Simulation summary

crystal, space group, case, method, remark, result, lab value
MnAl2TeO8, Cmmm, -, hybrid DFT (HSE06), -, calculated E_gap 2.95 eV, -
Ba2Sr(BO3)2, C2/m, n-type carriers, r2SCAN+SOC, -, 600 K Seebeck coefficient when doped to 1e+18 carriers per cubic centimeter -537 uV/K; 600 K Seebeck coefficient when doped to 1e+19 carriers per cubic centimeter -340 uV/K; 600 K Seebeck coefficient when doped to 1e+20 carriers per cubic centimeter -158 uV/K; 600 K Seebeck coefficient when doped to 1e+21 carriers per cubic centimeter -46 uV/K, -
Rb3PtH5, P4/mbm, -, DFT (r2SCAN), -, vibrational frequency with the highest IR intensity 1678 cm⁻¹; integrated IR intensity (strongest peak) 2453 km/mol; IR intensity summed over all modes 8151 km/mol; largest ωLO among the polar modes 1746 cm⁻¹, -
YMnIrSi2, I-4m2, -, r2SCAN+SOC, -, MCA constant 1.45 MJ/m³; magnetocrystalline anisotropy (MCA) 0.74 meV per magnetic atom, -
Mg3Al14O24, Cm, "Ni_Mg center, at (0.17, 0, 0.42), Wyckoff 2a", r2SCAN with HSE06 band edges, further charges may be stable, ε(+/0) − Ev 1.87 eV; Ec − ε(+/0) 4.56 eV; ε(0/−) − Ev 5.02 eV; Ec − ε(0/−) 1.41 eV, -
ScI3, R-3, self-trapped electron, r2SCAN+rVV10, -, E_trap 0.18 eV; level position below the CBM 0.57 eV; structural distortion energy ΔE_dist 0.39 eV; activation energy for hopping 0.09 eV, -
Zr2Ir, I4/mcm, [100]–[001] shear strain: +4.5%, DFT (PBEsol), -, DOS within ~0.2 eV of EF 1.199 states/eV per atom; energy difference ΔE with respect to the unstrained lattice 4.153 meV per atom; shear component of the stress tensor 1.505 GPa, -
Ag7Sb, Fm-3m, -, DFT (r2SCAN), -, shear modulus μ 23.4 GPa; modulus of elasticity in tension 64.7 GPa; Poisson's ratio 0.38; D_calc 9.94 g cm⁻³; bulk modulus B 92.6 GPa; universal anisotropy index A^U 1.7, -
Au2ZnO4, Fd-3m, -, DFT (PBEsol), -, formation energy per atom -0.11 eV/atom, -
Th3Bi2N2, C2/m, -, r2SCAN+rVV10, -, occupation n_6p per Bi atom 3.6; centroid of the occupied Bi 6p PDOS (EF = 0) -2.09 eV; occupation n_2p per N atom 3.8; centroid of the occupied N 2p PDOS (EF = 0) -3.64 eV, -
cubic BaO(100) on top of tetragonal CuInSe2(110), -, -, r2SCAN+rVV10, -, work of separation (WoS) 0.680 J m⁻²; minimum atom–atom distance between film and substrate 2.08 Å; interface dipole potential step ΔV -2.56 eV, -
NaSnP, P63mc, evaluated at temperature T = 300 K, r2SCAN+rVV10, -, frequency ω at which the normalized cumulative κL reaches 50% 60 cm⁻¹; frequency ω at which the normalized cumulative κL reaches 90% 87 cm⁻¹, -
NbV2Al, Fm-3m, -, hybrid DFT (HSE06), -, calculated Eg^dir 1.33 eV, -
K2MnBr6, P21/c, -, r2SCAN+U+rVV10, -, ⟨q_Bader⟩(K) 0.87 e; ⟨q_Bader⟩(Mn) 1.43 e; ⟨q_Bader⟩(Br) -0.53 e, -
MgSr2Zn, Fm-3m, -, DFT (PBEsol), -, incompressibility 24 GPa, -
C3H6N7NaO2, C2/c, "(10-1) surface plane, outermost layer half a layer of Na, subsurface N", r2SCAN+rVV10, -, position of filled surface states above the valence band edge 0.14 eV; direction-averaged surface stress (tensile positive) 0.5 N/m, -
Nb8NiRu3, C2/m, -, SevenNet-0 (machine-learned potential), doubtful: it relaxed to a cell whose proportions differ from the given one's by over 8%, incompressibility 200 GPa, -
Ga4SnO8, C2/m, -, r2SCANh, -, formation energy per atom -2.05 eV/atom, -
K2V3MoF12, R-3m, -, hybrid DFT (HSE06), -, maximum absolute local magnetic moment on V (atomic-sphere integration) 2.03 μB; maximum absolute local magnetic moment on Mo (atomic-sphere integration) 1.76 μB, -
Cr2AsN, Pmmn, -, DFT (r2SCAN), -, d ln M/d ln V 0.95; bulk modulus B 150 GPa, -
ZnTcO3, R3c, -, DFT (r2SCAN), -, volume per atom 10.6 Å^3/atom, -
"indium-gallium-zinc-oxygen glass (14.3 at.% In, 14.3 at.% Ga, 14.3 at.% Zn and 57.1 at.% O)", -, Tl_Ga center, hybrid DFT (HSE06), this method missed its lab check; a learned potential made the glass; often inside a band, "standard deviation over sites of the vertical charge transition level above the VBM, charge -1 to -2 0.13 eV", -
LiNaSO4, I-4, -, DFT (r2SCAN), -, volume per atom 13.5 Å^3/atom, "LiNaSO4 (P31c): volume 11.83 Å³/atom (296 K, diffraction)"
CaAl2Si2O7(OH)2·H2O, Pnma, -, DFT (r2SCAN), -, principal EFG component Vzz at the Ca site -1.42 ×10²¹ V/m²; Ca quadrupolar asymmetry parameter ηQ 1; size of the Ca NMR quadrupolar coupling CQ 1.40 MHz; highest NQR transition frequency for Ca 0.268 MHz, -